Simulation summary

Compound & Space group & System & Functional & Calculated smallest direct gap [eV] & experiment \\
\hline
cubic AsB & - & -1.5% strain applied along the [110] axis & PBE & 3.039 & unstrained AsB (F-43m): smallest direct gap = 4.12 eV (298 K, ellipsometry) \\
ZnGeN2 & R-3m & +1% biaxial strain in the (0001) plane & vdW-DF-C09 & 0.987 & unstrained ZnGeN2 (Pna21): band gap = 3.2 eV \\
BiO$_3$Sc & Cc & ε$_{biax}$ = -3.6% in the (100) plane & HSE03 & 3.476 & - \\
ordered GeS$_{0.5}$Te$_{0.5}$ & Cm & ε$_{biax}$ = -1% in the (001) plane & PBE0 & 1.636 & - \\
rocksalt BrCs & - & - & HSE06@PBE & 5.558 & BrCs (Pm-3m): band gap = 7.5 eV (mean value) \\
N$_2$Sr$_2$Zn & I4/mmm & - & GW (G₀W₀@PBE) & 1.698 & - \\
rocksalt SrTe & Fm$\bar{3}$m & - & HSE06@PBE & 3.236 & smallest direct gap = 3.6 eV (optical spectroscopy) \\
Sc3GaN4 & R-3m & on the lattice of Sc3InN4 & PBE0 & 3.472 & - \\
HgO$_2$Pb & R$\bar{3}$m & - & LDA & 1.709 & - \\
InNaSe$_2$ & R$\bar{3}$m & at a pressure of 4 GPa & PBEsol & 1.296 & - \\
brucite (H$_2$MgO$_2$) & - & - & GW (G₀W₀@LDA) & 7.608 & - \\
RbO3Cl & R3m & on the lattice of RbO3Br & HSE06@PBE & 6.965 & - \\
BrF$_4$K & I4/mcm & - & HSE06@PBE & 5.040 & - \\
2H-CuAlO2 & P63/mmc & - & PBEsol & 2.455 & - \\
GaNO$_4$(100) surface & I$\bar{4}$ & thickness t = 6.8 Å & HSE06@PBE & 4.504 & - \\
AgBiCl$_6$Cs$_2$ double perovskite & Fm$\bar{3}$m & at a pressure of 1 GPa & HSE06@PBE & 3.863 & - \\
Ca$_3$Cl$_3$P perovskite & - & cell parameters taken from Ca$_3$AsCl$_3$ & PBE+D3 & 1.843 & - \\
ordered Si$_{2.5}$Ge$_{0.5}$N$_4$ & Pm & -2.4% strain applied along the [010] axis & PBEsol & 4.211 & - \\
Zn2SeTe & P-4m2 & at 6 GPa & PBE0@PBE & 2.829 & ZnSe0.5Te0.5 (alloy, F-43m) at ambient pressure: band gap = 2.12 eV \\
CdMg$_3$Se$_6$Zn$_2$ & P31m & - & PBEsol & 1.487 & - \\
Se$_2$TlY & R$\bar{3}$m & - & PBEsol & 1.736 & - \\
ordered Hg$_{0.5}$Cd$_{0.5}$S & R3m & - & HSE06@PBE & 1.078 & - \\
CaCl2-type Br$_2$Ca & Pnnm & - & TPSS & 4.806 & - \\
CdCl2 & R-3m & - & HSE06@PBE & 4.962 & band gap = 6.4 eV (single crystal, near-normal-incidence reflectance) \\
AlBNP & P3m1 & - & r2SCAN+rVV10 & 1.658 & - \\
scheelite SrWO4 & I41/a & - & PBEsol & 4.341 & - \\
ordered Sc$_{0.5}$In$_{0.5}$N & P$\bar{4}$m2 & - & HSE06 & 3.031 & - \\
B3 BeTe & - & - & HSE06 & 4.478 & smallest direct gap = 4.1 eV (298 K) \\
GaAlN2 & P4/mmm & +1.5% uniaxial strain along [110] & PBE0@PBE & 3.932 & - \\
GaS & - & nanosheet & PBE+SOC & 2.631 & - \\
PbFCl-type BaFI(100) surface & - & thickness t = 6.9 Å & PBE+D3(BJ) & 3.208 & - \\
perovskite KZnF$_3$ & Pm$\bar{3}$m & pressure: 6 GPa & PBE0@PBE & 9.250 & - \\